Task: estimate the HSE06 result for Zn3In2Se6 (R3).
Answer: magnetization M 0.0 μB per atom

Task: estimate the r²SCAN+rVV10 result for rhombohedral AuAg3Ba8 (R-3m).
Answer: magnetization M 0.1 μB per atom

Q: What does LDA give for VCdI4 (C2/m)?
A: The magnetization M is 0.5 μB per atom.

Task: estimate the r2SCAN result for Ba2PbYCu3O7 (Cm).
Answer: magnetization M 0.0 μB per atom

Task: estimate the r2SCAN result for CuMoO3 (P21/m).
Answer: magnetization M 0.0 μB per atom

Task: estimate the r2SCAN result for tetragonal W5Nb8Sn4O39 (P4).
Answer: magnetization M 0.0 μB per atom

Task: estimate the LAK result for orthorhombic Co3Ta (Fmmm).
Answer: magnetization M 0.8 μB per atom

Q: What does r2SCAN give for YTiRuO6 (P21/c)?
A: The magnetization M is 0.0 μB per atom.

Task: estimate the r2SCAN result for LiCu2AlS4 (I-4) (remark: the magnetic order is undecided).
Answer: magnetization M 0.1 μB per atom

Task: estimate the PBEsol result for hexagonal GdCsO2 (P63/mmc) (biaxial ε_∥ = +3%, (0001) plane).
Answer: magnetization M 1.8 μB per atom

Q: What does PBEsol give for hexagonal IrLi (P-6m2)?
A: The magnetization M is 0.0 μB per atom.

Task: estimate the r2SCAN result for tetragonal Zn3Be5Ni6 (P4/mmm).
Answer: magnetization M 0.0 μB per atom

Task: estimate the PBEsol0 result for triclinic FeInF6 (P-1).
Answer: magnetization M 0.0 μB per atom

Q: What does PBEsol give for tetragonal Pd3PtFe4 (P4/mmm)?
A: The magnetization M is 1.6 μB per atom.

Task: estimate the r2SCAN result for orthorhombic In2Ca3O6 (Pbam).
Answer: magnetization M 0.0 μB per atom

Q: What does r²SCAN+U+rVV10 give for Co3TeO5 (P3121) (remark: the magnetic order is undecided)?
A: The magnetization M is 0.1 μB per atom.

Task: estimate the r2SCAN result for rhombohedral ReCaF6 (R-3).
Answer: magnetization M 0.0 μB per atom

Q: What does r²SCAN+rVV10 give for rhombohedral Ta4TiS10 (R3m)?
A: The magnetization M is 0.2 μB per atom.

Q: What does r²SCAN+U give for monoclinic FeNi2Na2O6 (C2/m)?
A: The magnetization M is 0.0 μB per atom.

Q: What does r2SCAN give for tetragonal RhCoLaSi2 (I-4m2)?
A: The magnetization M is 0.0 μB per atom.

Q: What does r2SCAN give for Hf4NiAs (I422)?
A: The magnetization M is 0.0 μB per atom.

Task: estimate the HSE06+D3 result for CdBeTe2 (I-42d).
Answer: magnetization M 0.0 μB per atom

Task: estimate the r2SCAN result for layered perovskite MgK2F4.
Answer: magnetization M 0.0 μB per atom

Q: What does optB86b-vdW give for rhombohedral NiCo (R-3m)?
A: The magnetization M is 1.1 μB per atom.
Experimentally, NiCo (alloy, Fm-3m) has a saturation moment per atom of 1.235 μB (magnetic induction).